PbTiO3(100) [P4mm]/Bi2OS2(001) [P4/nmm]
functional: r2SCAN+rVV10
ideal work of separation: 1.21 J/m²
d_min (film–substrate): 2.61 Å
interface dipole: -0.19 eV

CuPdAsO6 (space group P-31c)
functional: r2SCAN
site-resolved magnetic moment (Cu): 0.91 μB
site-resolved magnetic moment (Pd): 0.10 μB
site-resolved magnetic moment (O): 0.15 μB

bcc W, uniaxial strain ε = -1% along [110]
functional: PBEsol
volume per atom: 15.6 Å3/atom
measured: unstrained W (Im-3m): volume = 15.85 Å³/atom (298 K, diffraction)

Mn3CoMoGe3 (space group P6_322)
functional: MACE-MPA-0 (machine-learned potential)
lowest optical phonon frequency at Γ (imaginary shown as negative): 58.85 cm-1

TaNbI6Br2 (space group C2), +1.5% uniaxial strain along [010]
functional: SG4
theoretical direct gap Eg,dir: 0.453 eV

WSi2(001) [I4/mmm] contact to SiO2(01-11) [P3_221]
functional: r2SCAN+rVV10 with HSE06 band edges
remark: this method failed a lab check: a barrier's change between two metals on one substrate
electron injection barrier: 2.98 eV
hole injection barrier: 4.88 eV
measured: WSi2 on SiO2 (amorphous): Schottky barrier for electrons = 3.9 eV (film, SiO2 electron affinity taken as 0.9 eV, C-V)

C20H8NiS12 (space group P-1)
functional: r2SCAN+rVV10
principal component of the electric field gradient at the nickel site: -14.2 ×10²¹ V/m²
EFG asymmetry parameter η at the Ni site: 0.22
size of the Ni NMR quadrupolar coupling CQ: 55.5 MHz
highest nuclear quadrupole resonance frequency of nickel: 28.0 MHz

La4Bi2S9 (space group Pnma), N_S defect, Wyckoff position 4c at (0.44, 0.25, 0.21)
functional: r2SCAN+rVV10 with HSE06 band edges
ε(+/-) − Ev: 0.58 eV
Ec − ε(+/-): 1.12 eV

SrGa4O7 (space group C2/c)
functional: r2SCAN
lowest optical phonon frequency at Γ (imaginary shown as negative): 74.47 cm-1
mean clamped-ion dielectric constant: 3.111
polarization-averaged long-wavelength refractive index: 1.764

SrMgGa (space group P4/nmm)
functional: r2SCAN
interband imaginary permittivity ε″ at 3 eV: 9.9
interband imaginary permittivity ε″ at 5 eV: 3.2

Pd3Pt3Ag2 (space group C2/m)
functional: r2SCAN
unscreened free-carrier plasma energy ħω_p: 4.28 eV
minimum unscreened ħω_p over polarizations: 3.93 eV
plasmonic quality factor −ε1/ε2 at 633 nm: 0.79
solar absorptance αs (opaque): 27 %
daylight transmission at 10 nm thickness: 23 %
hyperbolic spectral bandwidth Δ(ħω): 0.00 eV

cubic BaMoO3
functional: r2SCAN+rVV10
volume per atom: 13.1 Å3/atom

Rb2Se5 (space group P212121)
functional: r2SCAN+rVV10
shear modulus μ: 8.5 GPa
Young's modulus: 21.6 GPa
Poisson's ratio: 0.28
volumetric mass density: 4.29 g/cc
incompressibility K: 15.9 GPa
A^U: 0.15

a-HfO2–largely disordered Ba3Ni interface, with 4.5 interfacial O atoms per nm²
functional: r2SCAN
remark: a learned potential made the glass; this method failed its lab check
effective work function: 3.325 eV

Sr3Pd2Si4 (space group C2/m)
functional: r2SCAN
principal component of the electric field gradient at the palladium site: -10.5 ×10²¹ V/m²
EFG asymmetry parameter η at the Pd site: 0.48
size of the Pd NMR quadrupolar coupling CQ: 168 MHz
highest nuclear quadrupole resonance frequency of palladium: 48.3 MHz

Cs3Pu2Cl7 (space group I4/mmm)
functional: r2SCAN+rVV10
Js: 0.32 T
P(EF): 99 %

a-Si0.5Ti0.5O1.71N0.19/4H-SiC
functional: r2SCAN with hybrid band edges
remark: a learned potential made the glass
valence band offset (barrier for holes from 4H-SiC into Si0.5Ti0.5O1.71N0.19): 1.768 eV

Ra2AgF6 (space group Cmce)
functional: r2SCAN
site-resolved magnetic moment (Ag): 0.56 μB

NaSr2AcTe3Se (space group Pm)
functional: PBEsol
heat of formation: -1.61 eV per atom

MgFe2Pd8 (space group C2/m)
functional: r2SCAN
principal component of the electric field gradient at the magnesium site: -0.49 ×10²¹ V/m²
EFG asymmetry parameter η at the Mg site: 0.25
size of the Mg NMR quadrupolar coupling CQ: 2.34 MHz
highest nuclear quadrupole resonance frequency of magnesium: 0.695 MHz
principal component of the electric field gradient at the iron site: -1.65 ×10²¹ V/m²
EFG asymmetry parameter η at the Fe site: 0.91

In2GaBNP3 (space group P1), +2% biaxial strain in the (010) plane
functional: HSE06
theoretical band-gap energy: 0.76 eV

IrCu4Zn5 (space group P4/mmm)
functional: r2SCAN
elastic stiffness constant C11: 172 GPa
elastic stiffness constant C12: 139 GPa
elastic stiffness constant C13: 135 GPa
elastic stiffness constant C33: 181 GPa
elastic stiffness constant C44: 97.8 GPa
elastic stiffness constant C66: 110 GPa

NaF2 (space group C2/m)
functional: PBEsol
lowest optical phonon frequency at Γ (imaginary shown as negative): 113.0 cm-1
mean clamped-ion dielectric constant: 4.218
polarization-averaged long-wavelength refractive index: 2.054

MgO2 (space group Pa-3), P substituting for Mg, 1 in 8
functional: PBEsol
cell spin magnetic moment: 2.999 μB
maximum local spin moment: 0.264 μB